PET-OMAD-S (machine-learned potential) predicts that TiWRuCu (P4mm) has a lowest q = 0 optical phonon frequency ν_opt (minus sign if imaginary) of 159.7 cm⁻¹.
SevenNet-0+D3(BJ) (machine-learned potential) predicts that rock-salt NaCl (Fm-3m) (-1.5% biaxial strain in the (001) plane) has an atomic volume of 21 Å3/atom. Measurements on unstrained NaCl (Fm-3m) find a volume of 22.19 Å³/atom (diffraction).
PBE+D3(BJ) gives a 2D slab of rhombohedral Sb2 Se1 Te2 (R3m) (1 layer) an energy of cleavage of 0.5 J/m^2.
r²SCAN's harmonic phonons predicts that tetragonal magnesium imide (P4/nmm) has a ΔE_g(ZPR) at fixed lattice constants with r²SCAN phonons of -404 meV and a band gap renormalization at 300 K (fixed lattice, r2SCAN phonons) of -529 meV.
DFT (PBEsol) predicts that fergusonite LaNbO4 (C2/c) has a Debye temperature from elastic constants of 421.1 K.
DFT (r2SCAN) gives cubic H6 Ni5 O8 (Im-3m) a calculated density of 5.05 g/cm³, a formation energy with respect to competing phases of 125 meV per atom and a cohesive energy (E_coh) of 4.15 eV per atom.
DFT (PBEsol) predicts that trigonal C2 Si1 Ta1 (P3m1) has a calculated density of 7.952 g/cm³, an avg. NN distance r_NN of 1.954 Å, an a-axis length of 3.194 Å, a unit-cell parameter c of 5.509 Å and a mean Ta-site bond distance (CN = 4) of 2.073 Å.
DFT (PBE) predicts that rock-salt lithium chloride (Fm-3m) has a G_Hill of 20.38 GPa, a Hill-averaged Young's modulus of 50.39 GPa, an elastic modulus C11 of 51.92 GPa, an elastic modulus C12 of 21.77 GPa and an elastic modulus C44 of 24.95 GPa. Measurements on it find a shear modulus of 19.23 GPa (NaCl structure, polycrystal, 298 K, Voigt-Reuss-Hill average of single-crystal constants, from single-crystal elastic constants), a Young's modulus of 47.97 GPa (NaCl structure, polycrystal, 298 K, Voigt-Reuss-Hill average of single-crystal constants, from single-crystal elastic constants), a C11 of 49.27 GPa (single crystal, 295 K), a C12 of 22.8 GPa (rock-salt, single crystal, 298 K) and a C44 of 24.95 GPa (single crystal, 295 K).